DFT results

With HSE06, we obtain for the (311) surface plane of L12 Fe3Pt (space group Pm-3m, #221) (t_film = 5.5 Å) a net spin moment of 2.6 μ_B/atom.
With r²SCAN, we obtain for C16H28CuN2O2 (space group C2/c, #15) a net spin moment of 0.0 μ_B/atom.
With r²SCAN, we obtain for MnFeSi2 (space group P4/mmm, #123) a net spin moment of 0.2 μ_B/atom.
Calculations on Na2MnSc2O5 (space group P3m1) with r²SCAN yield a net spin moment of 0.0 μ_B/atom.
In experiments on Mn3Ge (D0_22, I4/mmm), the saturation moment per atom is 0.23 μB (298 K, composition Mn3.4Ge). With HSE06+D3, we obtain for hexagonal Mn3Ge a net spin moment of 1.0 μ_B/atom.
When AgVP2Se6 (C2) is measured, the saturation moment per atom is 0.15 μB (isothermal magnetization). Calculations on AgVP2Se6 (space group P1, #1) with r2SCAN+rVV10 yield a net spin moment of 0.2 μ_B/atom.
With r²SCAN, we obtain for τ-MnAl (space group P4/mmm) (-1.6% biaxial strain in the (110) plane) a net spin moment of 1.3 μ_B/atom.
Calculations on Ru2CoNi2Al3 (space group R3m, #160) (+1% uniaxial strain parallel to [1-100]) with PBEsol yield a net spin moment of 0.3 μ_B/atom.